UPd2Ge2 (space group I4/mmm, no. 139)
functional: r²SCAN
electrons per atom (filled shells, U 6d): 2.5
band centre from the Fermi level (filled shells, U 6d): -2.80 eV
electrons per atom (filled shells, U 5f): 2.9
band centre from the Fermi level (filled shells, U 5f): -0.43 eV
electrons per atom (filled shells, Pd 4d): 9.3
band centre from the Fermi level (filled shells, Pd 4d): -3.44 eV

V3GaN (space group Pm-3m, no. 221)
functional: r²SCAN
field gradient Vzz (V): -9.43 ×10²¹ V/m²
field gradient's asymmetry (V): 0.03
quadrupole coupling size (V): 11.9 MHz
highest NQR line (V): 2.54 MHz
field gradient Vzz (Ga): -1.69 ×10²¹ V/m²
field gradient's asymmetry (Ga): 0.00

gallium(III) arsenide (GaAs), boron-on-gallium substitution adjacent to a gallium antisite on the arsenic site (B_Ga–Ga_As)
functional: HSE06
remark: B_Ga–Ga_As can rearrange into a lower defect; another spin is within 0.1 eV
net spin moment (charge 0): 0 μB

B8 barium monoxide, P63/mmc symmetry prior to optimization
functional: r²SCAN
lowest optical phonon at the zone centre (negative if imaginary): 79.17 cm⁻¹
mean lattice thermal conductivity at 300 K: 4.651 W/(m K)
lattice thermal conductivity across the c axis at 300 K: 4.372 W/(m K)
lattice thermal conductivity along the c axis at 300 K: 5.210 W/(m K)
mean lattice thermal conductivity at 300 K with a single isotope of each element: 4.663 W/(m K)
measured: BaO (Fm-3m): thermal conductivity 2.3 W/(m K) (300 K), thermal conductivity 3 W/(m K) (300 K, experimental value quoted from Landolt-Börnstein)

Dy4Te3S4 (space group C2/m, no. 12)
functional: r2SCAN+rVV10
shear modulus: 28.5 GPa
Young's modulus: 73.6 GPa
Poisson ratio: 0.29
density: 6.43 g/cm³
hydrostatic bulk modulus: 58.4 GPa
universal anisotropy index: 0.59

Pd2Ag5Au4 (space group P2/m, no. 10)
functional: r²SCAN
states at Fermi level with spin-orbit coupling: 0.30 per eV per atom

Sc3AsTe3 (10-10) (space group P63/m, no. 176), Te termination above Sc
functional: r2SCAN+rVV10
surface energy: 0.73 J/m²

SrAs (space group P-62m)
functional: r2SCAN+rVV10 with HSE06 band edges
p type limit above valence band: -0.75 eV

Zr2O(AsO4)2 (space group C2/m, no. 12)
functional: r²SCAN
electrons per atom (filled shells, Zr 4d): 1.7
band centre from the valence band top (filled shells, Zr 4d): -3.10 eV
electrons per atom (filled shells, As 4s): 0.5
band centre from the valence band top (filled shells, As 4s): -8.22 eV
electrons per atom (filled shells, As 4p): 1.1
band centre from the valence band top (filled shells, As 4p): -4.57 eV

Cs2Ag2PaTe4 (space group C222)
functional: r2SCAN+rVV10
volume: 38.2 Å³ per atom

ordered Sr0.5Ca0.5Ga2 (space group Immm, no. 71)
functional: r²SCAN
states at the Fermi level: 0.39 per eV per atom

stannite CCdTS (space group I-42m, no. 121), gadolinium-on-cadmium substitution (Gd_Cd), substitution level 1/4
functional: r²SCAN
calculated widest gap near the Fermi level: 0.244 eV
calculated gap between filled and empty levels: 0.000 eV
measured: undoped Cu2CdSnS4 (I-42m): band gap 1.38 eV

K3NaAm2O6 (space group C2/c, no. 15)
functional: r²SCAN
magnetic moment: 0.83 μB per atom

Li4OBr2 (space group I4/mmm), (100) surface, 9.7 Å film
functional: r2SCAN+D3(BJ)-ATM
surface energy: 0.53 J/m²

Y2Zn2In (space group P4/mbm, no. 127), neutral carbon in an interstitial position (C_i), 30-site supercell, all Δμ = 0 relative to the elemental phases
functional: LDA
remark: doubtful: it includes the strain energy of another functional's geometry
formation energy: 0.85 eV

Ag2SnSe3 (space group Imm2, no. 44), fluorine-on-selenium substitution (F_Se), 4d position, fractional coordinates 0, 0.17, 0.25
functional: r2SCAN+rVV10 with HSE06 band edges
transition level above valence band (+1/0): 0.05 eV
transition level below conduction band (+1/0): 0.06 eV